DFT results

Task: estimate the PBEsol result for ordered BeTe0.25S0.75 in P-43m.
Answer: volume per atom 16.0 Å³ per atom

Q: What does r2SCAN+U fit to orders give for K3Mn2F7 in I4/mmm?
A: The magnon bandwidth from energy mapping is 11 meV, the Weiss constant from a fit to ordered spin states is -113 K, the spin-wave speed c from a spin model fitted to the energies of magnetic orderings is 4.5 km/s and the T_N^MF (total-energy mapping) is 106 K.

In experiments on CuInSe2 (chalcopyrite, I-42d), the surface electron affinity is 4.6 eV (300 K).
Q: What does PBE+D3 give for the (110) surface plane of α-copper indium diselenide (thickness t = 8.2 Å)?
A: The CBM depth below vacuum is 4.26 eV.

Q: What does r²SCAN give for Fe2SmB2 in Fddd (remark: 4f moments left out)?
A: The net magnetic moment μ is 0.00 μB/atom.

Task: estimate the PBE result for GaAlV2O8 in Cm (remark: without LO-TO splitting).
Answer: highest-frequency Γ mode without LO–TO splitting 972 cm-1

Task: estimate the r²SCAN result for Cd6K4As5 in I4/mmm.
Answer: volume per atom 27.4 Å³ per atom

Task: estimate the PBEsol result for Al6Ca in Pm-3m.
Answer: lowest zone-centre optic mode frequency (negative when imaginary) -96.53 cm-1

Q: What does PBEsol give for ordered In0.5Al0.5N in R-3m (biaxial ε_∥ = +1%, (0001) plane)?
A: The compression modulus is 200 GPa.

Task: estimate the r2SCAN, from the optical spectrum result for Hf4CN3 in Cmmm.
Answer: intraband plasma energy ħω_p 7.12 eV

Q: What does r²SCAN give for Ba2Si5N8 in Pmn21?
A: The E_f is -1.37 eV per atom.

Experimentally, PbPdCa (P-62m) has a volume of 23.00 Å³/atom (diffraction).
Q: What does PBE give for PbPdCa in P-62m?
A: The volume per atom is 24.0 Å³ per atom.

Q: What does r²SCAN give for BiTl3 in R-3m?
A: The mass density is 11.04 g/cm³, the E_coh is 2.12 eV per atom and the DOS at the Fermi level is 0.469 per eV per atom.

Task: estimate the PET-MAD-S 1.6 (machine-learned potential) result for hcp elemental silver in P63/mmc ((0001) in-plane biaxial strain of +1%, no out-of-plane cell relaxation).
Answer: lowest zone-centre optic mode frequency (negative when imaginary) 65.48 cm-1

Q: What does PET-MAD-S 1.6 (machine-learned potential) give for MgHgSe2 in P-4m2?
A: The volume per atom is 28.0 Å³ per atom.

Q: What does r2SCAN+rVV10 give for SrNaSb in Pnma?
A: The mass density is 4.07 g/cm³, the E_compound − E_competing phases is 7 meV atom⁻¹ and the E_coh is 2.98 eV per atom.

Task: estimate the PBE result for Zn5BeO6 in P31m.
Answer: E_f -1.63 eV per atom